Computed values

compound & space group & system & theory & calculated energy band gap [eV] & experiment \\
\hline
Ni5As & Cmmm & - & PBEsol+DMFT & 0.00 & - \\
Ti2O3 & - & (11-20) film, thickness of about 8 Å, with substitution of the outermost O by Se & HSE & 0.00 & - \\
KPt2Se3 & P-3m1 & - & HSE & 1.64 & - \\
CrNpF6 & R-3 & - & HSE & 2.52 & - \\
ZnSe & P42/mnm & - & HSE & 2.55 & ZnSe (F-43m): band gap = 2.6 eV (300 K) \\
NaLi2BiBr6 & R3 & - & r2SCAN+rVV10 & 3.64 & - \\
MgHg3Se3Te & Pmm2 & - & LDA & 0.00 & - \\
Ca2RhIrO6 & C2/m & - & HSE & 0.00 & - \\
Sr2Ca3Ir2 & P-1 & - & HSE & 0.00 & - \\
C12H14Cl2N2O8 & P-1 & - & HSE06+D3(BJ) & 4.74 & - \\
B8 BeTe & - & - & HSE & 0.00 & BeTe (zincblende, F-43m): band gap = 2.7 eV \\
monoclinic Ga2S3 & - & external pressure of 2 GPa & r²SCAN & 2.44 & Ga2S3 (Cc) at ambient pressure: band gap = 3.2 eV \\